At the DFT-HSE06 level, NaLiTeSe₃ (P2₁/m) shows a calculated direct band gap of 1.31 eV, a calculated band gap in the presence of spin-orbit coupling of 1.02 eV and a calculated direct gap E_g,dir with spin-orbit coupling included of 1.20 eV.
According to r²SCAN+rVV10, the hexagonal Zr(0001)/hexagonal BN(0001) interface has a shortest interfacial contact distance of 2.38 Å and an interface dipole potential of 1.34 eV.
At the r²SCAN+U level, MgNiGe₂O₆ (C2/c) (at 300 K) shows a cubic force at classical thermal amplitudes (% of harmonic) of 15, a % of heat-carrying phonon scattering from 4ph processes of 6 and a percentage contribution of tunneling to thermal conductivity of 6.
At the DFT-r2SCAN level, KLiBeF4 (P63) (remark: signs depend on the cell's orientation) shows a NLO coefficient d33 of 0.17 pm/V and a NLO coefficient d31 of -0.10 pm/V.
At the r²SCAN+rVV10 level, AgPaSe₃ (C2/m) shows a hole effective mass along a direction 4° from [101] of 0.59 m_e, a b-axis hole effective mass of 3.1 m_e and a hole effective mass along a direction 10° from [101̄] of 5.5 m_e.
According to DFT (LDA), Heusler NbCo2Al (Fm-3m) (+1.5% shear strain between [001] and [110]) has a magnetization M of 0.44 μB/atom. Experimentally, unstrained NbCo2Al (Fm-3m) has a saturation moment per atom of 0.3375 μB.
According to r²SCAN+rVV10, NaCaB5O6(OH)6·5H2O (P-1) has a C33 of 70.8 GPa, a C44 of 19.3 GPa and a C66 of 13.7 GPa.
At the r²SCAN+rVV10 level, amorphous Si41C25B23H11 at 2.275 g/cm³ (remark: a learned potential made the glass) shows a Young modulus of 157.397 GPa, a mean bond length of 1.962 Å, a formation energy per atom of 0.239 eV atom⁻¹ and a pressure P of -4.831 GPa.
According to r²SCAN with HSE06 band edges, a V_O center in novgorodovaite (Ca₂(C₂O₄)Cl₂·2H₂O) (site 4h at 0 0.19 0.5) has a charge-state transition level (2+/0) referenced to the VBM of 1.40 eV and a charge-state transition level (2+/0) under the CBM of 3.86 eV.
According to HSE06 with spin–orbit coupling, negative charge carriers (e⁻) in NASICON-type KSn₂(PO₄)₃ has a S (900 K, doping 1e+18 cm⁻³) of -555 μV/K, a S (900 K, doping 1e+19 cm⁻³) of -358 μV/K and a S (900 K, doping 1e+20 cm⁻³) of -173 μV/K.
According to DFT-r2SCAN, CuMgF4 (I4/mcm) has a calculated direct band gap of 2.12 eV.
At the DFT-r2SCAN level, Y₂NiZn (P2₁/m) (+0.8% uniaxial strain along [001]) shows an a of 5.810 Å, a cell length b of 4.383 Å, a lattice parameter c of 7.364 Å, a calculated density of 5.797 g/cm3, an average distance from each atom to its closest neighbor of 2.754 Å and a smallest first-neighbour distance of yttrium of 2.770 Å.
According to r²SCAN+rVV10, K₃Er₃ZrSe₈ (R3̄m) has a formation energy from the elements of -1.95 eV atom⁻¹.
According to DFT-HSE06, K₃Fe₂Cl₈ (P1̄) has a calculated direct band gap of 0.07 eV.
At the r²SCAN+rVV10 level, the tetragonal MgF₂(101)/orthorhombic Sr₂Ge(100) interface shows a work of interfacial separation of 0.55 J m⁻², a shortest interfacial contact distance of 2.46 Å and an interface dipole potential of 0.24 eV.
According to DFT-PBEsol, In₄P₃As (P3m1) (+1.6% uniaxial strain along [0001]) has a frequency of the lowest Γ-point optical mode (negative values denote imaginary frequencies) of 38.41 cm-1.
According to r²SCAN, for the best-conducting or the mean polarisation, Ba₃FeWMoO₉ (P4mm) (wavelength: 555, thickness: 200) has an energy of the lowest-lying plasmon mode for the most conducting or the mean polarization of 0.84 eV and a photon energy at which the interband ε_2 reaches 1 for the best-conducting or the mean polarization of 0.64 eV.
According to DFT-PBEsol, Cs₄Si₂As₃P (Cm) has a bulk modulus K of 18 GPa.
At the DFT-r2SCAN level, a V_N[0] center in indium nitrate (In(NO₃)₃) (Cc) (site 4a at 0.43 0.44 0.7, N-rich) shows an E_f of 2.19 eV.
According to TASK, chromium(III) selenide (Cr₂Se₃) (R3̄c) has a DOS within ~0.2 eV of E_F of 0.141 states/eV per atom, a spin polarization ratio near the Fermi energy of 99.71 % and a maximum spin magnetic moment on a single atom of 3.477 μ_B. In the lab, Cr2Se3 (R-3) shows an ordered moment of 2.6 μB (for Cr, 6.5 K, quoted from the magnetic structure study of Adachi et al.).
At the r²SCAN with spin–orbit coupling level, negative charge carriers (e⁻) in AgCdGaTe₃ (Cm) (remark: The undoped crystal's own electrons and holes change the coefficient by 10 μV/K or more up to 10¹⁸ per cm³ at 600 K and up to 10¹⁹ at 900 K, and the second set's often at heavier doping and lower temperature too. Those values hang on the gap, and on giving electrons and holes the same relaxation time. r2SCAN usually makes a gap too narrow. HSE06 gives these bands a gap of 0.61 eV) shows a S (300 K, doping 1e+18 cm⁻³) of -170 μV/K, a S (300 K, doping 1e+19 cm⁻³) of -73 μV/K and a S (300 K, doping 1e+20 cm⁻³) of -65 μV/K.
At the DFT-r2SCAN level, TlAgBe₂F₆ (C2/c) shows a VB1–VB2 splitting of 0.00 eV.
According to DFT-r2SCAN, CaRhSb₂ (P4/nmm) has a ρλ along the worst axis of 112 ×10⁻¹⁶ Ω m² and a current spin polarization of -4 %.
According to DFT-r2SCAN, Na₆Ca₃P₄S₁₆ (R3m) has an electric field gradient V_zz at Na of -0.77 ×10²¹ V/m², a η of the EFG at Na of 0.73, an unsigned quadrupole coupling constant (QCC) of Na of 1.92 MHz, a highest Na NQR frequency of 1.04 MHz, an electric field gradient V_zz at Ca of -2.83 ×10²¹ V/m² and a η of the EFG at Ca of 0.83.
At the DFT-r2SCAN level, Ga₂AlAsSb₂ (P3m1) (+2.25% uniaxial strain along [0001], other dimensions held) shows a frequency of the lowest Γ-point optical mode (negative values denote imaginary frequencies) of 48.94 cm-1.
At the DFT-r2SCAN level, HfCu₄Zn₈ (I4/mmm) shows an absorptive part of the interband relative permittivity at 0.5 eV of 170, an absorptive part of the interband relative permittivity at 0.75 eV of 76, an absorptive part of the interband relative permittivity at 1 eV of 41, an absorptive part of the interband relative permittivity at 1.25 eV of 33, an absorptive part of the interband relative permittivity at 1.5 eV of 25 and an absorptive part of the interband relative permittivity at 2 eV of 14.
According to vdW-DF-cx, Ta₂Ti₂GeSi (P4mm) (on the lattice of Zr2Ti2GeSi) has a DOS within ~0.2 eV of E_F of 0.733 states/eV per atom.
At the DFT-r2SCAN level, PbCu₂GeO₄ (I222) shows a formation energy from the elements of -1.14 eV atom⁻¹.
According to r²SCAN+rVV10, Sb₂AsSe₂ (C2/m) (at 300 K) has a κ_lat of 1.8 W/(m K), an isotopically pure κ_ph of 1.9 W/(m K), a κ_L at 100 nm grain size of 1.4 W/(m K), a phonon thermal diffusivity of 1.2 mm²/s, an isochoric heat capacity per unit volume of 1.50 MJ/(m³ K) and a heat-capacity-weighted phonon–phonon linewidth in per cent of frequency of 3.2.
At the DFT-r2SCAN level, SrMg2H6 (P4/mmm) shows an E above hull of 2 meV per atom, an E_coh of 2.55 eV atom⁻¹ and a calculated density of 2.07 g/cm3.
According to DFT-r2SCAN, Mg8Pd2Al (C2/m) has an atomic volume of 20.6 A^3/atom.
According to DFT-r2SCAN, CuWMoO₇ (C2) has a formation energy from the elements of -1.86 eV atom⁻¹.